Simulation summary

When InGa<sub>2</sub>Al<sub>3</sub>Sb<sub>6</sub> (P3m1) (+2% biaxial strain in the (11-20) plane) is calculated with DFT-HSE06, the calculated bandgap is 0.5 eV.

Measurements on CdSe (P63mc) find a band gap of 1.75 eV (wurtzite, 298 K). We ran DFT-HSE06 on wurtzite cadmium selenide (P6<sub>3</sub>mc) and found that its calculated bandgap is 1.6 eV.

We ran DFT-HSE06 on Zr<sub>2</sub>N<sub>2</sub>Se (Immm) and found that its calculated bandgap is 2.5 eV.

We ran DFT-HSE06 on Ag<sub>3</sub>Al<sub>5</sub> (Pmmm) (on the lattice of Ag3Sn5) and found that its calculated bandgap is 0.0 eV.

We ran DFT-HSE06 on MgCuAs (P6<sub>3</sub>mc) and found that its calculated bandgap is 0.4 eV.

We ran DFT-r2SCAN on NiCu<sub>5</sub>Zn<sub>2</sub> (Pbam) and found that its calculated bandgap is 0.0 eV.

Experimentally, bulk PbSe0.5Te0.5 (alloy, Fm-3m) has a band gap of 0.3 eV (300 K, optical gap). When Pb<sub>2</sub>SeTe(100) surface (Pmn2<sub>1</sub>) (6.8 Å film) is calculated with GW (G₀W₀@r2SCAN), the calculated bandgap is 1.5 eV.

In experiments on bulk Sb2Se3 (phase not stated), the band gap is 1.2 eV (direct, approximate). When the (010) surface of Sb2Se3 (P21/m) (4.0 Å film) is calculated with DFT-HSE06, the calculated bandgap is 2.4 eV.

When K<sub>2</sub>Ga<sub>2</sub>As<sub>2</sub>O (C2/m) is calculated with DFT-HSE06, the calculated bandgap is 1.7 eV.

We ran DFT-HSE06 on MgNi<sub>3</sub>F<sub>8</sub> (R-3m) and found that its calculated bandgap is 6.1 eV.

We ran DFT-r2SCAN on LaFeCo<sub>3</sub>B (P6/mmm) and found that its calculated bandgap is 0.0 eV.

We ran DFT-r2SCAN on SnHgS<sub>2</sub> (P3m1) (at 2 GPa) and found that its calculated bandgap is 0.7 eV.

When ScTi<sub>2</sub>O<sub>5</sub> (Cc) is calculated with r2SCAN+U, the calculated bandgap is 0.7 eV.

We ran DFT-HSE06 on SrMgZnGa<sub>2</sub> (I-4m2) (+1.5% biaxial strain in the (110) plane) and found that its calculated bandgap is 0.0 eV.

We ran GW (G₀W₀@r2SCAN) on CdAl<sub>4</sub>As<sub>4</sub>S (R3m) and found that its calculated bandgap is 2.6 eV.

We ran DFT-r2SCAN on Ti3Cu4Si4 (Immm) and found that its calculated bandgap is 0.0 eV.